- Li(H<sub>2</sub>S)(SH) [No. 12]: rev-vdW-DF2 volume 16.5 Å³ per atom
- hcp magnesium [No. 194], +1% biaxial strain in the (0001) plane: SevenNet-l3i5 (machine-learned potential) volume 23.1 Å³ per atom; vs observed: unstrained Mg (P63/mmc): volume = 23.79 Å³/atom (diffraction)
- SbAuPdSn [P3m1]: SevenNet-l3i5 (machine-learned potential) volume 22.4 Å³ per atom
- BAlNP [No. 25]: optB88-vdW volume 11.3 Å³ per atom
- SnO2 [I-42d]: MACE-MPA-0 (machine-learned potential) volume 22.9 Å³ per atom; vs observed: SnO2 (P42/mnm): volume = 11.92 Å³/atom (diffraction)
- NaNi<sub>2</sub>AlO<sub>6</sub> [No. 149]: r²SCAN+rVV10 volume 11.2 Å³ per atom
- CaPd<sub>2</sub>As<sub>2</sub> [No. 139]: r²SCAN+rVV10 volume 18.7 Å³ per atom
- RbBiS2 [P21/c]: r²SCAN+rVV10 volume 31.3 Å³ per atom
- ThSbTe [I4/mmm]: r²SCAN+rVV10 volume 29.8 Å³ per atom
- bct indium: PET-OMAD-S (machine-learned potential) (remark: doubtful) volume 25.6 Å³ per atom; vs observed: volume = 26.14 Å³/atom (diffraction)
- Sr3Si2As4 [C2/c]: r²SCAN+rVV10 volume 26.7 Å³ per atom; vs observed: volume = 26.78 Å³/atom (diffraction)
- ZrTa<sub>2</sub>C<sub>3</sub> [No. 164]: GGA-PBEsol volume 11.5 Å³ per atom
- Tl2MoCl6 [I4/mmm]: r²SCAN+U volume 27.2 Å³ per atom
- HfZrMoN<sub>3</sub> [No. 44]: GGA-PBE volume 12.0 Å³ per atom
- pyrite-type MgSe<sub>2</sub>: LAK volume 23.2 Å³ per atom
- Sr<sub>2</sub>ZnN<sub>2</sub> [No. 139]: GGA-PBEsol volume 18.6 Å³ per atom; vs observed: volume = 19.24 Å³/atom (diffraction)
- BiSnO<sub>2</sub>I [No. 63]: HSE volume 21.6 Å³ per atom
- TiBeP [No. 129]: r²SCAN volume 12.1 Å³ per atom
- Sn<sub>2</sub>OBr<sub>2</sub> [No. 12]: r²SCAN+rVV10 volume 29.4 Å³ per atom
- C (carbon) [No. 166], +1.2% biaxial strain in the (0001) plane: GFN1-xTB (tight binding) volume 8.8 Å³ per atom; vs observed: unstrained C (Fd-3m): volume = 5.67 Å³/atom (313 K, diffraction)
- cubic Br6 K2 W1 [Fm-3m]: GGA-PBE volume 33.3 Å³ per atom
- GdTi3H8 [Pm-3m]: r²SCAN volume 8.5 Å³ per atom
- ordered Ga<sub>0.5</sub>Al<sub>0.5</sub>As [No. 166]: LAK volume 19.2 Å³ per atom
- MnS<sub>2</sub> (manganese disulfide) [No. 58]: rev-vdW-DF2 (remark: not the ground state) volume 13.9 Å³ per atom; vs observed: MnS2 (Pa-3): volume = 18.76 Å³/atom (diffraction)
- PbAl2Te4 [I422]: r²SCAN+rVV10 volume 32.0 Å³ per atom
- CeZr<sub>2</sub>O<sub>6</sub> [No. 29]: GGA-PBEsol volume 12.0 Å³ per atom
- CuMgI<sub>3</sub> [No. 166]: r²SCAN+rVV10 volume 31.0 Å³ per atom
- w-boron nitride: r²SCAN+D3(BJ) volume 5.9 Å³ per atom; vs observed: BN (F-43m): volume = 5.91 Å³/atom (diffraction)
- rhombohedral Ba4 Ce1 Mn3 O12 [R-3m]: GGA-PBE volume 14.2 Å³ per atom; vs observed: volume = 13.88 Å³/atom (diffraction)
- GaAl<sub>2</sub>N<sub>3</sub> [No. 164]: PET-MAD-S 1.6 (machine-learned potential) volume 8.6 Å³ per atom
- ZrPd<sub>3</sub>Zn<sub>2</sub>H [No. 123]: r²SCAN volume 13.4 Å³ per atom
- beta-SbO2 [C2/c]: GGA-PBE volume 13.5 Å³ per atom; vs observed: volume = 12.66 Å³/atom (diffraction)